Computed values

Task: estimate the r2SCAN result for Be3P2 (space group P42/nmc) (at 600 K).
Answer: lattice thermal conductivity (a) 8.5 W/(m K), lattice thermal conductivity (b) 8.5 W/(m K) and lattice thermal conductivity (c) 6.5 W/(m K)

Task: estimate the r2SCAN+D3(BJ) result for cubic Rn (space group Fm-3m) (started as fcc).
Answer: theoretical smallest direct gap 5.523 eV

Q: What does MACE-MPA-0 (machine-learned potential) give for orthorhombic HfZr2Rh2NiAl3 (space group Amm2) (remark: without LO-TO splitting)?
A: The highest zone-center phonon frequency is 302 cm⁻¹.

Task: estimate the r2SCAN result for monoclinic MgHf2Zr2 (space group C2/c).
Answer: permittivity at 633 nm (ε1) 0.49 and permittivity at 633 nm (ε2) 24

Q: What does BLYP give for hexagonal La5Ge3 (space group P6_3/mcm)?
A: The lattice constant a is 9.129 Å and the lattice constant c is 7.182 Å.
In the lab, La5Ge3 (P63/mcm) shows a = 8.958, c = 6.795 Å (Mn5Si3 type, x-ray diffraction).

Task: estimate the r2SCAN + SOC result for Ti6CrRu5 (space group Immm).
Answer: magnetic anisotropy constant 0.027 MJ/m³, magnetic anisotropy energy 0.029 meV per magnetic atom and spin magnetisation 0.09 T

Q: What does RPBE give for the (100) surface plane of orthorhombic Mn5Si3B (space group Cmc2_1)?
A: The adsorption energy of O by RPBE is -0.27 eV, the adsorption energy of C by RPBE is 2.39 eV and the adsorption energy of C less that of O by RPBE is 2.65 eV.

Task: estimate the r2SCAN+rVV10 result for P-AuBr(001) covered by hexagonal Zr(0001) (remark: this method failed a lab check: work of separation).
Answer: work of separation 3.70 J/m²

Task: estimate the HSE06+D3 result for cubic silicon hexaboride (remark: D3 may have made this false).
Answer: theoretical least direct gap 1.02 eV
When SiB6 (Pnnm) is measured, the band gap is 0.5 eV (approximate).

Task: estimate the r2SCAN shifted to the HSE06 gap result for monazite-type CaSeO4 (space group P21/c).
Answer: refractive index at long wavelengths 1.75, electronic permittivity 3.06, refractive index at 589 nm 1.77, birefringence at long wavelengths 0.061, birefringence at 589 nm 0.064 and Abbe number 55

Q: What does r2SCAN+rVV10 give for orthorhombic Ca2ZnSb2 (space group Ibam) (at 300 K)?
A: The lattice thermal conductivity (a) is 2.0 W/(m K), the lattice thermal conductivity (b) is 1.9 W/(m K) and the lattice thermal conductivity (c) is 2.3 W/(m K).

Q: What does r2SCAN give for In4GaP4As (space group Imm2) (on the lattice of In4GaP4Sb) (remark: without LO-TO splitting)?
A: The highest zone-center phonon frequency is 327 cm⁻¹.

Q: What does r2SCAN + SOC give for Ba2LaZn2TaO8 (space group P4/mmm) (remark: The undoped crystal's own electrons and holes change the coefficient by 10 μV/K or more up to 10¹⁸ per cm³ at 300 K, up to 10¹⁹ at 600 K and up to 10²⁰ at 900 K, and the second set's often at heavier doping and lower temperature too. Those values, of which some even have their sign reversed, hang on the gap, and on giving electrons and holes the same relaxation time. r2SCAN usually makes a gap too narrow. HSE06 gives these bands a gap of 1.27 eV)?
A: The undoped Seebeck coefficient with scattering by density of states (300 K) is -318 μV/K, the undoped Seebeck coefficient with scattering by density of states (600 K) is -220 μV/K and the undoped Seebeck coefficient with scattering by density of states (900 K) is -177 μV/K.

Task: estimate the r2SCAN+rVV10 result for orthorhombic La3Se2S (space group Immm).
Answer: elastic constant (C11) 127 GPa, elastic constant (C12) 21.9 GPa, elastic constant (C13) 88.4 GPa, elastic constant (C22) 194 GPa, elastic constant (C23) 21.7 GPa and elastic constant (C33) 127 GPa

Q: What does r2SCAN+rVV10 give for ZnMoTeO6 (space group P21212)?
A: The electron mass (along a) is 0.99 m_e, the electron mass (along b) is 1.4 m_e and the electron mass (along c) is 12 m_e.

Task: estimate the r2SCAN result for monoclinic BaZrGeO5 (space group C2/c).
Answer: theoretical band gap 4.2 eV

Q: What does HSE06 + SOC give for electrons in RuAsTe (space group P21/c)?
A: The highest power factor over relaxation time (300 K) is 20 ×10¹⁰ W/(m K² s), the highest power factor over relaxation time (600 K) is 45 ×10¹⁰ W/(m K² s) and the highest power factor over relaxation time (900 K) is 61 ×10¹⁰ W/(m K² s).

Task: estimate the PBEsol result for Hf2Ru6B (space group Fm-3m).
Answer: Poisson's ratio (Hill average) 0.322, longitudinal speed of sound in a polycrystal 5.629 km/s, transverse speed of sound in a polycrystal 2.883 km/s and elastic Debye temperature 398.8 K

Task: estimate the HSE06+BSE result for ordered Hf0.5Zr0.5O2 (space group P2_1/m).
Answer: binding energy of the lowest direct exciton 0.543 eV, energy of the lowest bright exciton 5.596 eV and refractive index at 589 nm with excitons 2.208

Q: What does BLYP give for monoclinic YCoNi3Sn6 (space group Cm)?
A: The density of states within about 0.4 eV of the Fermi level is 0.606 states/eV per atom.

Task: estimate the r2SCAN result for tetragonal Ca4GeSb (space group P4/mmm).
Answer: permittivity at 633 nm (ε1) 8.6 and permittivity at 633 nm (ε2) 3.7

Task: estimate the r2SCAN result for rhombohedral LaZnSbO (space group R-3m).
Answer: gap slope with pressure -3.7 meV/GPa, theoretical gap slope with log volume 0.26 eV, theoretical least direct gap slope with log volume 0.02 eV and hydrostatic bulk modulus 71.3 GPa

Task: estimate the r2SCAN+rVV10 result for triclinic C2H20CdN6O12S2 (space group P-1).
Answer: mean Bader basin volume (Cd) 14.7 Å³, mean Bader basin volume (C) 4.0 Å³, mean Bader basin volume (O) 16.6 Å³, mean Bader basin volume (N) 15.5 Å³, mean Bader basin volume (H) 2.3 Å³ and mean Bader basin volume (S) 3.6 Å³

Task: estimate the MACE-MPA-0 (machine-learned potential) result for tetragonal InGa2AlSb4 (space group P-42m).
Answer: lowest optical phonon at the zone centre (negative if imaginary) 49.90 cm⁻¹

Task: estimate the r2SCAN result for cubic TiTcBe4 (space group F-43m).
Answer: mean Bader charge (Ti) 1.34 e and mean Bader charge (Tc) -2.39 e

Task: estimate the r2SCAN+rVV10 result for monoclinic Fr2Pb3I8 (space group C2/m).
Answer: electrons per atom (filled shells, Pb 6s) 2.0, band centre from the valence band top (filled shells, Pb 6s) -6.61 eV, electrons per atom (filled shells, Pb 6p) 1.6, electrons per atom (filled shells, I 5p) 5.4 and band centre from the valence band top (filled shells, I 5p) -1.11 eV

Q: What does vdW-DF3-opt1 give for orthorhombic K2AgSb (space group Cmcm) (-2.25% uniaxial strain along [100])?
A: The volume is 32 Å³ per atom.
Experimentally, unstrained K2AgSb (C2221) has a volume of 33.97 Å³/atom (diffraction).

Task: estimate the r2SCAN result for HfTiCSe (space group P-6m2).
Answer: nearest neighbours (Ti–C) 2.22 Å, nearest neighbours (Hf–C) 2.27 Å, nearest neighbours (Ti–Se) 2.64 Å and nearest neighbours (Hf–Se) 2.75 Å

Task: estimate the r2SCAN result for the (011) surface plane of orthorhombic Ta4Mn3Fe (space group Pmmm) (TaMn termination above TaMn and TaMn).
Answer: work function 3.9 eV

Q: What does r2SCAN give for triclinic Tl4Mo5O17 (space group P-1)?
A: The theoretical least direct gap with spin-orbit coupling is 2.60 eV.

Task: estimate the PET-OMat-S (machine-learned potential) result for Sc2Se3 (space group R-3) (remark: without LO-TO splitting).
Answer: highest zone-center phonon frequency 300 cm⁻¹

Task: estimate the HSE06 result for tetragonal Hf3FeRh2 (space group P4/mmm) (+2.4% biaxial strain in the (001) plane).
Answer: net magnetic moment 0.2 μB per atom